Simulation summary

Formula & Symmetry & System & Method & Remark & Enthalpy of formation [eV/atom] & measured \\
\hline
BiMnO4 & I41/amd & - & r2SCAN+U & - & -1.37 & - \\
SrCaCo4Ga4 & #22 & superlattice period 1 + 1 & r2SCAN & - & -0.15 & - \\
BaNiRhCu & #160 & - & r2SCAN & - & -0.10 & - \\
Ca5Ag3 & #193 & - & r2SCAN & - & -0.22 & - \\
La2PdCu3Zn4 & #115 & - & r2SCAN & - & -0.34 & - \\
MoPt6Zn & #123 & - & r2SCAN & - & -0.36 & - \\
Sr12As5N2 & #12 & - & r2SCAN+rVV10 & - & -1.07 & - \\
HfNiGe & #216 & - & r2SCAN & - & -0.80 & - \\
HgGaSeBr & #156 & - & r2SCAN+rVV10 & - & -0.55 & - \\
Cu2MgO4 & #74 & - & r2SCAN & - & -1.17 & - \\
β-NbPt3 & - & - & BLYP & - & -0.66 & - \\
HfZr2Ni3Al3 & #38 & - & r2SCAN & - & -0.68 & - \\
W2MoO7 & #14 & - & r2SCAN+U+rVV10 & - & -2.12 & - \\
CaAgSn2 & #63 & - & r2SCAN & - & -0.36 & - \\
K4Na2Li2Te3Se & #42 & - & r2SCAN+D4 & doubtful: it includes the strain energy of another functional's geometry & -1.23 & - \\
HfCoSi & #62 & - & SevenNet-0 (machine-learned potential) & - & -0.89 & - \\
Li2CaI4 & C2/m & - & r2SCAN & - & -1.71 & - \\
K2Li2ZrSe4 & #12 & - & r2SCAN+D3(BJ)-ATM & - & -1.56 & - \\
Th3P4-type Hf3N4 & - & - & LAK & doubtful: it includes the strain energy of another functional's geometry & -1.78 & - \\
Y3Ag4Ga2 & #12 & - & r2SCAN & - & -0.44 & - \\
SnTcF6 & #148 & - & r2SCAN & - & -2.42 & - \\
Cd3SiO5 & #215 & - & r2SCAN & - & -1.80 & - \\
C15 HfCo2 & #227 & - & optB88-vdW & - & -0.39 & formation enthalpy -118 kJ/mol (by direct synthesis calorimetry) \\
Hg7S2Se2Te3 & #12 & - & r2SCAN & - & -0.07 & - \\